In the lab, ScF3 (Pm-3m) shows a volume of 16.15 Å³/atom (300 K, diffraction). With r²SCAN+rVV10, we obtain for scandium(III) fluoride in No. 65 a volume of 18.7 Å³ per atom.
Calculations on GaAlAsSb in No. 156 with PET-OMat-S (machine-learned potential) yield a volume of 26.7 Å³ per atom.
Experimentally, unstrained NaCl (Fm-3m) has a volume of 22.42 Å³/atom (295 K, diffraction). Calculations on common salt (+0.75% equibiaxial strain in (001)) with GGA-PBEsol yield a volume of 22.1 Å³ per atom.
Calculations on the cesium iridium thallium hydride Cs2IrTlH6 in No. 225 with HSE yield a volume of 17.1 Å³ per atom.
Calculations on InBNP in No. 156 with PET-OMAD-S (machine-learned potential) yield a volume of 13.7 Å³ per atom.
As measured, Zr3Al (Pm-3m) has a volume of 21.18 Å³/atom (diffraction). Calculations on L12 Zr3Al with PET-OMAD-S (machine-learned potential) yield a volume of 20.3 Å³ per atom.
With r²SCAN+rVV10, we obtain for the mercury thorium telluride HgThTe in No. 129 a volume of 28.4 Å³ per atom.
Calculations on Ga3N2As in I-4m2 with PET-OMAD-S (machine-learned potential) yield a volume of 14.5 Å³ per atom.
With r²SCAN+rVV10, we obtain for LiSrPo3 in No. 129 a volume of 33.6 Å³ per atom.
Calculations on the sodium silver aluminum phosphide Na2AgAlP2 in No. 72 with vdW-DF3-opt2 yield a volume of 19.4 Å³ per atom.
With HSE, we obtain for the lithium magnesium silicide Li6Mg3Si2 in No. 25 a volume of 18.1 Å³ per atom.
In the lab, AuAl2 (Fm-3m) shows a volume of 18.00 Å³/atom (diffraction). Calculations on fluorite-type gold dialuminide with r²SCAN yield a volume of 18.1 Å³ per atom.